Simulation summary

Crystal & Space group & System & Theory & Result & experimental value \\
\hline
Y$_{2}$CSe & R3m, No. 160 & - & r2SCAN & volume per atom 20.3 Å³/atom & - \\
Sn$_{2}$MoNb$_{5}$ & P$\bar{4}$m2, No. 115 & - & r2SCAN & shear modulus μ 57.8 GPa; elastic modulus 157 GPa; transverse contraction ratio 0.36; density 9.08 g/cm3; bulk modulus (K) 180 GPa; universal anisotropy index (5G_V/G$_{R}$ + K$_{V}$/K$_{R}$ − 6) 0.76 & - \\
layered perovskite strontium orthotitanate & - & - & B3LYP & E$_{f}$ -3.33 eV atom⁻¹ & formation enthalpy -2288 kJ/mol (298 K, Kubaschewski's thermochemical tables) \\
Al$_{2}$Pt$_{4}$ZrHf & P$\bar{6}$m2, No. 187 & - & r2SCAN & single-crystal elastic constant C11 307 GPa; single-crystal elastic constant C12 158 GPa; single-crystal elastic constant C13 126 GPa; single-crystal elastic constant C33 329 GPa; single-crystal elastic constant C44 66.4 GPa & - \\
C20H36NiS8 & P-1 & - & r²SCAN+rVV10 & DOS effective mass m$_{d}$* of the conduction band 7.3 m_e; effective DOS N$_{c}$ (T = 300 K) 5e+20 cm^-3; energy separation between the two lowest conduction bands 1.03 eV; m$_{h}$* 6.2 m_e; density of states effective mass of holes 5.4 m_e; valence band effective density of states N$_{v}$ at room temperature 3.2e+20 cm^-3 & - \\
CdYCsSe$_{3}$ & Cmcm, No. 63 & electrons & r²SCAN with spin–orbit coupling & max. power factor/τ (T = 300 K) 9.6 ×10¹⁰ W/(m K² s); max. power factor/τ (T = 600 K) 26 ×10¹⁰ W/(m K² s); max. power factor/τ (T = 900 K) 41 ×10¹⁰ W/(m K² s) & - \\
MnCaTeO$_{6}$ & P312, No. 149 & - & HSE06 & ion-clamped dielectric constant 3.98; index of refraction 2.00; birefringence 0.365; below-gap reflectance 0.110; electronic polarisability 13.3 Å³ per formula unit & - \\
VZrKF$_{7}$ & Pnna, No. 52 & - & r²SCAN+U & Curie-Weiss temperature θ$_{CW}$ 0.24 K & - \\